First-principles data

BeZnS2 (P-4m2, #115) was studied in DFT (PBE), where its volume equals 17.2 Å³ per atom. Within DFT (PBEsol), CuAl6 (R-3, #148) is found to have a volume of 15.4 Å³ per atom. YPt5 (P6/mmm, #191) was studied in revPBE, where its volume equals 18.6 Å³ per atom. Within DFT (PBE), Ta3Ni4Be2Si2 (Immm, #71) is found to have a volume of 12.5 Å³ per atom. Within hybrid DFT (HSE06), Li2CaZrF8 (I-4, #82) is found to have a volume of 11.5 Å³ per atom. α-magnesium orthosilicate was studied in DFT (r2SCAN), where its volume equals 10.3 Å³ per atom. Experimentally, Mg2SiO4 (Pnma) has a volume of 10.37 Å³/atom (diffraction). L12 PtAu3 (Pm-3m) was studied in PET-OMAD-S (machine-learned potential), where its volume equals 16.4 Å³ per atom. Within DFT (r2SCAN), cubic silver phosphate is found to have a volume of 13.6 Å³ per atom. Measurements on it find a volume of 13.68 Å³/atom (diffraction).